Simulation summary

1. Li₄MnOCl₄ (#164): r²SCAN volume per atom 15.4 Å³/atom
2. Ra₂SbBr (#141): HSEsol E_f -1.58 eV per atom
3. ordered Hg₀.₂₅Zn₀.₇₅ (#62): r²SCAN E_f 0.08 eV per atom
4. chromium(III) bromide (#148): r²SCAN+rVV10 calculated min. direct gap 2.07 eV; vs experiment: optical gap = 1.48 eV (1.6 K, photoluminescence)
5. ZrCuSi (#194): GGA-PBEsol net magnetic moment μ 0.00 Bohr magnetons per atom
6. TaNb (Pm-3m): PET-OMat-S (machine-learned potential) volume per atom 18.3 Å³/atom
7. zinc-blende silicon carbide, (110)-oriented surface, hydrogen-terminated film, 12.3 Å thick: PBEsol+D3 surface electron affinity 3.38 eV
8. alpha-potassium hydrogen fluoride (#140): LDA calculated VBM–CBM gap 7.32 eV
9. WMoIrAg (#25): r²SCAN volume per atom 15.3 Å³/atom
10. Li6LaGe2 (P-3m1): r²SCAN+rVV10 volume per atom 19.7 Å³/atom
11. Li₉Zn₂P₂F₇ (#6): r²SCAN, harmonic ratio of the frequencies just above and just below the lowest phonon gap in r2SCAN (1 for a gapless spectrum) 1, max. phonon freq. (r2SCAN) 649 1/cm, minimum optical phonon frequency at q = 0 (r2SCAN, imaginary given as negative) 24 1/cm
12. tungsten disulphide (#194), [11̄00] axis strained by +4.5%, remaining dimensions unchanged: PBE+D3(BJ) minimum optical phonon frequency ω_min at the Γ point (imaginary modes negative) 25.93 1/cm
13. K2Sb2B2O7 (P-3m1): HSE06 calculated min. direct gap 4.34 eV
14. BaUO₂Br₆ (#1): r²SCAN crystallographic density D_x 4.39 g/cm³, energy relative to the most stable decomposition products 8 meV/atom
15. LiPd (P-6m2): GGA-PBE ρλ figure of merit for basal-plane transport 9.503 10⁻¹⁶ Ω m², c-axis resistivity–mean free path product 33.48 10⁻¹⁶ Ω m²
16. AgPt₃O₄ (#223): r²SCAN (remark: the magnetic order is undecided) net magnetic moment μ 0.00 Bohr magnetons per atom
17. scheelite-type potassium perrhenate: r²SCAN E_f -2.05 eV per atom; vs experiment: formation enthalpy = -1098 kJ/mol (tetragonal)
18. rubidium manganese bromide (#63): r²SCAN+U energy of the lowest non-ferromagnetic order relative to the ferromagnetic state -8 meV per magnetic atom
19. Th3P4-type La₃Te₄: r²SCAN+rVV10 (remark: metallic, and in good metals electrons carry most of the heat) average sound velocity v_m 2.14 km/s, maximum speed of sound in any direction 3.78 km/s, lowest elastic wave velocity along any direction 1.80 km/s, characteristic acoustic impedance of the polycrystalline material 24.9 MRayl, Cahill minimum thermal conductivity κ_min at 300 K 0.40 W/m·K
20. B₂PSb (#160): GGA-PBEsol calculated VBM–CBM gap 0.29 eV
21. rubidium hexachloroplumbate (#225): r²SCAN0 calculated minimum direct band gap 3.210 eV
22. wurtzite gallium(III) nitride, pressurized to 12 GPa: GGA-PBEsol volume per atom 10.8 Å³/atom; vs experiment: GaN (P63mc) at ambient pressure: volume = 11.52 Å³/atom (diffraction)
23. 2H-gallium(II) sulfide: r²SCAN+rVV10 calculated Kane energy at the minimum direct band gap 2.72 eV
24. Cs₂Li₅Zn₂Cl₁₁ (#146): r²SCAN crystallographic density D_x 2.48 g/cm³, energy relative to the most stable decomposition products 31 meV/atom, cohesive energy (E_coh) 3.23 eV per atom